Calculated properties

L12 zirconium trialuminide by WC -> density of states within about 0.2 eV of the Fermi level 0.440 states/eV per atom, mean Fermi velocity 7.490 10⁵ m/s
NbRuSi [F-43m], on the lattice of VRuSi by rev-vdW-DF2 -> density of states within about 0.2 eV of the Fermi level 1.055 states/eV per atom, mean Fermi velocity 3.662 10⁵ m/s
rock-salt lanthanum monotelluride [Fm-3m], (111) biaxial strain, ε = -3% by WC -> density of states within about 0.2 eV of the Fermi level 0.636 states/eV per atom, mean Fermi velocity 6.685 10⁵ m/s
rock-salt HfN [Fm-3m], +2% biaxial strain in the (001) plane by PBEsol -> density of states within about 0.2 eV of the Fermi level 0.308 states/eV per atom, mean Fermi velocity 10.65 10⁵ m/s, Drude plasma energy (mean over directions) 9.060 eV, Drude plasma energy (in the basal plane) 8.976 eV, Drude plasma energy (along c) 9.226 eV, resistivity times mean free path, ρλ (mean over directions) 6.716 10⁻¹⁶ Ω m² [experiment: HfN (Fm-3m): plasma energy = 8.01 eV (film, 295 K, Drude-Lorentz fit to published optical spectra), plasma energy = 8.09 eV (film, 295 K, Drude-Lorentz fit to published optical spectra)]
trigonal BiGaIn2P2 [P3m1], (0001) biaxial strain, ε = -1% by LDA -> density of states within about 0.2 eV of the Fermi level 0.033 states/eV per atom, energy relative to the unstrained cell 2.228 meV/atom, mean in-plane stress, positive in tension -1.363 GPa
rhombohedral IrRu [R-3m] by LDA -> density of states within about 0.2 eV of the Fermi level 0.870 states/eV per atom, mean Fermi velocity 7.214 10⁵ m/s
hcp hafnium [P63/mmc], +6.75% [1-100]/[11-20] shear strain by r2SCAN -> density of states within about 0.2 eV of the Fermi level 0.765 states/eV per atom, Drude plasma energy (mean over directions) 4.291 eV, resistivity times mean free path, ρλ (mean over directions) 13.28 10⁻¹⁶ Ω m², energy relative to the unstrained cell 19.73 meV/atom, shear stress 4.033 GPa
TiP-type zirconium monoarsenide, at a pressure of 16 GPa by PBEsol -> density of states within about 0.2 eV of the Fermi level 0.254 states/eV per atom
cubic AlCu [Pm-3m] by PBE -> density of states within about 0.2 eV of the Fermi level 0.341 states/eV per atom, mean Fermi velocity 8.520 10⁵ m/s
Al, (0001) film, about 12 Å thick by PBE (remark: doubtful) -> density of states within about 0.2 eV of the Fermi level 0.438 states/eV per atom
CrB-type calcium monosilicide [Cmcm] by r2SCAN -> density of states within about 0.2 eV of the Fermi level 0.368 states/eV per atom, mean Fermi velocity 3.831 10⁵ m/s, Drude plasma energy (mean over directions) 2.684 eV, resistivity times mean free path, ρλ (mean over directions) 32.10 10⁻¹⁶ Ω m²
B2 RuZr [Pm-3m] by PBE -> density of states within about 0.2 eV of the Fermi level 0.315 states/eV per atom, mean Fermi velocity 6.584 10⁵ m/s, Drude plasma energy (mean over directions) 4.689 eV, resistivity times mean free path, ρλ (mean over directions) 17.10 10⁻¹⁶ Ω m²
tetragonal C2MoSi [P-4m2] by AM05 -> density of states within about 0.2 eV of the Fermi level 0.691 states/eV per atom, mean Fermi velocity 3.776 10⁵ m/s
rock-salt zirconium carbide, +2.25% [110]/[001] shear strain by PBEsol -> density of states within about 0.2 eV of the Fermi level 0.153 states/eV per atom, mean Fermi velocity 5.388 10⁵ m/s, Drude plasma energy (mean over directions) 3.193 eV, resistivity times mean free path, ρλ (mean over directions) 31.34 10⁻¹⁶ Ω m², energy relative to the unstrained cell 3.140 meV/atom, shear stress 3.543 GPa
full-Heusler HfNi2Sn by r²SCAN+rVV10 -> density of states within about 0.2 eV of the Fermi level 0.486 states/eV per atom, mean Fermi velocity 4.217 10⁵ m/s
hexagonal CaCu5 [P6/mmm] by PW91 -> density of states within about 0.2 eV of the Fermi level 0.415 states/eV per atom